First-principles data

We ran r2SCAN meta-GGA on Ag3AsO4 in P-43n (+3% biaxial strain parallel to (001)) (remark: without LO-TO splitting) and found that its highest optical phonon frequency at Γ is 768 cm-1.

In experiments on unstrained InSe (gamma (layered), R3m), the highest zone-centre phonon is 227 cm⁻¹ (Raman). We ran vdW-DF2 on InSe in C2/m (-4.5% strain applied along the [001] axis) (remark: without LO-TO splitting) and found that its highest optical phonon frequency at Γ is 187 cm-1.

When PbGeTe4 in I422 (+1% biaxial strain parallel to (001)) is calculated with DFT-LDA (remark: without LO-TO splitting), the highest optical phonon frequency at Γ is 162 cm-1.

When TaNbRu4Rh2 in P4/mmm is calculated with DFT (PBEsol) (remark: without LO-TO splitting), the highest optical phonon frequency at Γ is 215 cm-1.

We ran r2SCAN meta-GGA on Zn2SnGeN4 in Pmn2_1 (remark: without LO-TO splitting) and found that its highest optical phonon frequency at Γ is 731 cm-1.

We ran r2SCAN+D3(BJ) on Pt3TeS5 in Cm (remark: without LO-TO splitting) and found that its highest optical phonon frequency at Γ is 361 cm-1.

We ran r2SCAN meta-GGA on NaAuSe in Cmme (remark: without LO-TO splitting) and found that its highest optical phonon frequency at Γ is 238 cm-1.

We ran r2SCAN meta-GGA on Ti2Pd2GaSb in I-42d (remark: without LO-TO splitting) and found that its highest optical phonon frequency at Γ is 263 cm-1.

We ran DFT (PBEsol) on BaZnAl3 in I4mm (remark: without LO-TO splitting) and found that its highest optical phonon frequency at Γ is 300 cm-1.

When Rb4CdCl6 in R-3c is calculated with r2SCAN+rVV10 (remark: without LO-TO splitting), the highest optical phonon frequency at Γ is 221 cm-1.

When Mo3Pd in Pm-3n is calculated with PET-OMat-S (machine-learned potential) (remark: without LO-TO splitting), the highest optical phonon frequency at Γ is 241 cm-1.

When CuFeAsO6 in C2/c is calculated with r2SCAN+U (remark: without LO-TO splitting), the highest optical phonon frequency at Γ is 710 cm-1.

We ran MACE-MPA-0 (machine-learned potential) on Sr2PtAl in R3m (+2% strain applied along the [11-20] axis) (remark: without LO-TO splitting) and found that its highest optical phonon frequency at Γ is 268 cm-1.

When Ba2HgO2Br2 in C2/m is calculated with DFT (PBEsol) (remark: without LO-TO splitting), the highest optical phonon frequency at Γ is 580 cm-1.

When TaSiGe in P3_212 is calculated with BEEF-vdW (remark: without LO-TO splitting), the highest optical phonon frequency at Γ is 354 cm-1.

We ran PET-MAD-S 1.6 (machine-learned potential) on Mg5PdIn in P4/mmm (remark: without LO-TO splitting) and found that its highest optical phonon frequency at Γ is 266 cm-1.